{"formula": "silver tungsten selenide Ag2WSe4", "sg": "I-42m", "xc": "rev-vdW-DF2", "volume [A^3/atom]": 26.7}
{"formula": "CaAu5", "sg": "F-43m", "xc": "DFT (r2SCAN)", "volume [A^3/atom]": 19.7}
{"formula": "ZnC2O4", "sg": "P21/c", "xc": "r²SCAN+D4", "volume [A^3/atom]": 10.2}
{"formula": "rutile magnesium fluoride", "sg": "P4_2/mnm", "case": "9 GPa", "xc": "PET-OMAD-S (machine-learned potential)", "volume [A^3/atom]": 10.2, "experimental value": "MgF2 (P42/mnm) at ambient pressure: volume = 10.73 Å³/atom (diffraction)"}
{"formula": "hcp osmium", "xc": "DFT-PBEsol", "volume [A^3/atom]": 13.9, "experimental value": "volume = 13.99 Å³/atom (diffraction)"}
{"formula": "CsCl-type yttrium antimonide", "xc": "r²SCAN+rVV10", "volume [A^3/atom]": 27.1, "experimental value": "YSb (Fm-3m): volume = 29.28 Å³/atom (diffraction)"}
{"formula": "magnesium hydroxide", "sg": "Pmn2_1", "xc": "r²SCAN+D3", "volume [A^3/atom]": 7.5, "experimental value": "Mg(OH)2 (P-3m1): volume = 8.15 Å³/atom (diffraction)"}
{"formula": "hafnium manganese boride HfMnB4", "sg": "Cmmm", "xc": "DFT (r2SCAN)", "volume [A^3/atom]": 8.8}